Computed values

compound; symmetry; system; expt.; functional; remark; result
cesium iridium sulfide (CsIrS₂); No. 194; -; -; r²SCAN; -; "lowest q = 0 optical phonon frequency ν_opt (minus sign if imaginary) 38.77 cm^-1; one-third of the trace of the high-frequency dielectric tensor 8.208; static refractive index n(0) averaged over directions 2.865"
Fe6Ga2Al; C2/m; (010) surface; -; r²SCAN; -; vacuum work function 4.70 eV
ScVO₄(101) on top of cubic ZnS(110); -; -; -; r2SCAN+rVV10; -; "W_sep 0.619 J/m2; shortest interatomic distance across the interface 2.08 Å; interface dipole -0.938 eV"
Ba₂GaAsTe₅; No. 62; -; -; r2SCAN+SOC; -; "valence-band spin splitting Δv 0.00 meV; valence-band spin-splitting coefficient α 0.00 eV Å; SOC-induced conduction-band spin splitting 0.00 meV; CB spin-splitting coefficient α 0.00 eV Å"
intermetallic LaPdIn₄Ga₂; No. 123; neutral O interstitial defect (Oᵢ), 32-atom cell, chemical potentials of the pure elements; -; GGA-PBEsol; -; ΔEf -2.51 eV
Sr2Zn2In2Cd3Ga; C2; -; -; GGA-PBEsol; -; "mean density of states in a window of roughly ±0.4 eV centred on EF 0.423 states/eV per atom; highest zone-center phonon frequency of the computed cell 195.2 cm^-1; SrZnInGa₂–SrZnInCd₂ mixing energy (Imm2 endmembers as reference) 8.533 meV per atom"
BiIn₂Se₄I; No. 62; -; -; r2SCAN+rVV10; -; cv at 298 K 0.219 J/g·K
Cu2CdSi0.125Ge0.875S4; Pmn21; random alloy; -; r²SCAN; -; cell volume per atom 19.7 Å^3/atom
C₉H₈AgN₅O₃S₂; No. 4; -; -; r2SCAN+rVV10; -; "hole effective mass along the b axis 4.5 m_0; effective hole mass along a direction 4° from the a axis 7.4 m_0; hole effective mass at 4° from the normal to the ab plane 43 m_0"
chalcopyrite GaAlP₂; -; (102)-oriented surface; -; r²SCAN; -; surface energy per unit area 0.98 J/m2
amorphous Nb₂₈.₅₇O₇₁.₄₃; -; N on the O site (NO), site-averaged; -; HSE; "this method failed its lab check; a learned potential made the glass"; "charge-state transition level (+/0) referenced to the VBM 3.01 eV; charge-state transition level (+/0) under the CBM 1.30 eV; charge-state transition level (0/−) referenced to the VBM 1.72 eV; charge-state transition level (0/−) under the CBM 2.59 eV; charge-state transition level (+/−) referenced to the VBM 2.37 eV; charge-state transition level (+/−) under the CBM 1.95 eV"
Cd4Te3Se; P-43m; -; -; r2SCAN+rVV10; -; B0 45 GPa
Cu₆CrO₈Br; No. 225; -; -; r2SCAN+U; -; "modulus of rigidity 57 GPa; Young modulus 154 GPa"
vanadium selenide (VSe₄); No. 15; -; -; r2SCAN+rVV10; -; energy offset ΔE to the next same-spin valence band 0.00 eV
RhNb₃(PO₄)₆; No. 146; -; -; r2SCAN+SOC; "The undoped crystal's own electrons and holes change the coefficient by 10 μV/K or more up to 10¹⁸ per cm³ at 900 K, and the second set's often at heavier doping and lower temperature too. Those values hang on the gap, and on giving electrons and holes the same relaxation time. r2SCAN usually makes a gap too narrow. HSE06 gives these bands a gap of 3.23 eV; The holes are so heavy that they may hop rather than move in bands, which the calculation assumes"; thermopower S (undoped, T = 900 K) -1112 μV/K
lithium gallium manganese selenide (Li₂GaMnSe₄); No. 10; spin-polarized, FM; -; GGA-PBEsol; -; ΔHf -0.74 eV per atom
sodium yttrium manganese selenide (Na₂YMnSe₄); No. 10; -; -; r²SCAN; -; total magnetic moment per atom 0.50 μB per atom
Fr₂H₂Po; No. 15; -; -; r2SCAN shifted to the HSE06 gap+SOC; -; "refractive index in the long-wavelength limit 2.12; optical dielectric constant 4.50; real part of the complex refractive index at 589 nm 2.41; long-wavelength refractive-index anisotropy 0.025; birefringence (λ = 589 nm) 0.044; direct absorption edge (α = 1 μm⁻¹) 2.57 eV"
LaSiO₃F; No. 190; -; -; r²SCAN; signs depend on the cell's orientation; linear electro-optic coefficient r11 -1.89 pm/V
sinoite (disilicon dinitride oxide); -; pair made of a N-site vacancy and antisite O on the N sublattice (VN–ON); -; HSE; "v_N(+3) can rearrange into a lower defect; v_N can rearrange into a lower defect"; complex binding energy (positive means attraction) for Fermi level at the valence band maximum -1.30 eV
KY(TeO3)2; Pnma; -; volume = 17.39 Å³/atom (298 K, diffraction); r2SCAN+D4; -; cell volume per atom 17.1 Å^3/atom
Fe₆₈B₁₈Zr₁₄ glass; -; -; -; r²SCAN; "a learned potential made the glass; this method failed its lab check"; κ_lat at room temperature 0.75 W m⁻¹ K⁻¹
intermetallic Ba₃V₄Ag₃; No. 12; -; -; r²SCAN; -; ΔHf -0.10 eV per atom
magnesium gallium fluoride (MgGaF₅); No. 20; -; -; r²SCAN; -; "average frequency weighted by the Mg partial VDOS 335 cm^-1; average frequency weighted by the Ga partial VDOS 256 cm^-1; average frequency weighted by the F partial VDOS 329 cm^-1"